Simulation summary

crystal & symmetry & functional & result & expt. \\
\hline
Cs₂GeCl₂F₄ & I4/mmm & HSE & computed min. direct gap 6.04 eV & - \\
LiAlSe2 & Pna21 & r²SCANh & computed min. direct gap 4.40 eV; ρ 3.43 g/cm³; energy relative to competing phases -103 meV per atom & band gap 3.6 eV (powder, optical band gap) \\
MgZnSe₂ & I4̄2d & HSE & computed min. direct gap 3.06 eV & - \\
CuCd₂InSe₄ & I4̄2m & HSE & computed min. direct gap 1.04 eV & CuCd2InSe4 (alloy, F-43m): band gap 1.05 eV \\
hexalithium disilicate (Li₆Si₂O₇) & P4̄2₁m & HSE & computed min. direct gap 6.90 eV & - \\
thallium(I) hexafluoroarsenate (TlAsF₆) & R3̄m & r²SCAN & computed min. direct gap 5.53 eV & - \\
Na₂SiS₃ & Cmc2₁ & HSE & computed min. direct gap 4.29 eV & - \\
KBa2NPo & Pmc21 & HSE & computed min. direct gap 0.91 eV & - \\